formula & symmetry & theory & energy of Mn²⁺'s emission [eV] \\
\hline
ordered Sr$_{0.8}$Ca$_{0.2}$O & R$\bar{3}$m & a hybrid's calculation of manganese's light (HSE06 ΔSCF on r²SCAN+U's structure, scaled to measurement) & 2.128 \\
NaLiCaZrF$_8$ & I$\bar{4}$ & a hybrid's calculation of manganese's light (HSE06 ΔSCF on r²SCAN+U's structure, scaled to measurement) & 2.61 \\
forsterite (Mg$_2$SiO$_4$) & - & a hybrid's calculation of manganese's light (HSE06 ΔSCF on r²SCAN+U's structure, scaled to measurement) & 1.97 \\
Mg5O4(OH)2 & P-3m1 & a hybrid's calculation of manganese's light (HSE06 ΔSCF on r²SCAN+U's structure, scaled to measurement) & 1.674 \\
CsMgCl$_3$ & P6$_3$/mmc & a hybrid's calculation of manganese's light (HSE06 ΔSCF on r²SCAN+U's structure, scaled to measurement) & 1.823 \\
CaLaScHfO$_6$ & Pc & a hybrid's calculation of manganese's light (HSE06 ΔSCF on r²SCAN+U's structure, scaled to measurement) & 2.13 \\